Benchmark for tetragonal AgInSe2

Highest zone-center phonon (calculated without LO-TO splitting): experiment: 219 cm⁻¹ (single crystal, polarised far-infrared reflectivity at room temperature) | calculated: PET-MAD-S 1.6 (machine-learned potential) 202.5 cm⁻¹; optPBE-vdW 190.8 cm⁻¹; PBE+D4 206 cm⁻¹; r2SCAN+rVV10 212 cm⁻¹; HSE06 208.9 cm⁻¹; GAM 176.6 cm⁻¹; PET-OMat-S (machine-learned potential) 191.8 cm⁻¹; LDA 211.4 cm⁻¹; WC 207 cm⁻¹; PET-OMAD-S (machine-learned potential) 201.6 cm⁻¹; r2SCAN 206.9 cm⁻¹; PBE 191.4 cm⁻¹; MACE-MPA-0+D3(BJ) (machine-learned potential) 204.2 cm⁻¹; PBEsol 203.1 cm⁻¹
Volume: experiment: 27.27 Å³/atom (diffraction) | calculated: BLYP 30.94 Å³/atom; HISS+SOC 27.83 Å³/atom; MN15 27.64 Å³/atom; PBEsol 27.29 Å³/atom; SevenNet-0 (machine-learned potential) 29.09 Å³/atom; revPBE+D3 27.44 Å³/atom; LDA 26.68 Å³/atom; SOGGA 26.98 Å³/atom; PBE+D3(BJ) 27.85 Å³/atom; PET-MAD-S 1.6 (machine-learned potential) 27.99 Å³/atom; HSEsol 27.17 Å³/atom; r2SCAN 28.07 Å³/atom; revTPSS 28.03 Å³/atom; WC 27.99 Å³/atom
Pressure slope of the gap: experiment: 27 meV/GPa (300 K, absorption) | calculated: r2SCAN+rVV10 19.8 meV/GPa
Formation energy: experiment: -241.8 kJ/mol, or -0.6265 eV/atom (formation enthalpy) | calculated: SCAN -0.477 eV/atom; PET-MAD-S 1.6+D3(BJ) (machine-learned potential) -0.503 eV/atom; r2SCAN+D4 -0.519 eV/atom; MACE-MPA-0 (machine-learned potential) -0.439 eV/atom; LAK -0.624 eV/atom; LDA -0.351 eV/atom; HSE06 -0.557 eV/atom; optB88-vdW -0.382 eV/atom; PBE -0.424 eV/atom; r2SCAN -0.536 eV/atom; PBE0 -0.567 eV/atom; PBEsol -0.371 eV/atom; MS2 -0.349 eV/atom; vdW-DF-cx -0.33 eV/atom
Mean speed of sound: experiment: 1.707 km/s (polycrystal) | calculated: r2SCAN+rVV10 1.65 km/s
Longitudinal speed of sound: experiment: 3.296 km/s (tetragonal chalcopyrite, ceramic, ultrasonic resonance interference); 3.3 km/s (by ultrasonic resonance interference, on a polycrystal) | calculated: PBEsol 3.555 km/s; r2SCAN 3.508 km/s; r2SCAN+rVV10 3.5 km/s; r2SCAN+D3(BJ) 3.514 km/s; SOGGA 3.565 km/s; PBE 3.406 km/s; LDA 3.689 km/s; PET-OMAD-S (machine-learned potential) 3.461 km/s
Lattice thermal conductivity at 300 K: experiment: 3 W/(m K) (thermal conductivity, chalcopyrite, 300 K); 0.99 W/(m K) (thermal conductivity, polycrystal, 300 K) | calculated: PBEsol 1.422 W/(m K); PET-MAD-S 1.6+D3(BJ) (machine-learned potential) 0.474 W/(m K); PET-OMat-S (machine-learned potential) 1.439 W/(m K); PET-OMAD-S (machine-learned potential) 1.161 W/(m K); Boltzmann equation in the hybrid HSE06, by the Boltzmann equation in HSE06 1.51 W/(m K); Boltzmann equation in r2SCAN+rVV10 0.585 W/(m K); Boltzmann equation in r2SCAN 0.83 W/(m K); r2SCAN+rVV10 0.53 W/(m K); r2SCAN 0.986 W/(m K)
Electronic dielectric constant: experiment: 7.2 (298 K) | calculated: r2SCAN+rVV10 with independent particles and r2SCAN+rVV10's gap, on the r2SCAN+rVV10 structure 8.9; r2SCAN+rVV10 shifted to the HSE06 gap 7.61; r2SCAN 8.46; r2SCAN+rVV10 with independent particles and HSE06's gap, on the r2SCAN+rVV10 structure 7.61
Band gap: experiment: 1.18 eV | calculated: PBE0 1.57 eV; PBEsol with ACBN0's U's, on the r2SCAN+rVV10 structure 0.68 eV; HSE06 0.93 eV; PBE 0.00 eV; GAM 0.18 eV; r2SCAN with spin-orbit coupling, on the r2SCAN+rVV10 structure 0.37 eV; r2SCANh, on the r2SCAN+rVV10 structure 0.94 eV; r2SCAN 0.38 eV; PBEsol 0.00 eV; evGW0@r2SCAN 0.72 eV; GW (G0W0 from HSE06) 0.99 eV; mBJ 0.90 eV; HISS+SOC 1.35 eV; mTASK, on the r2SCAN+rVV10 structure 1.29 eV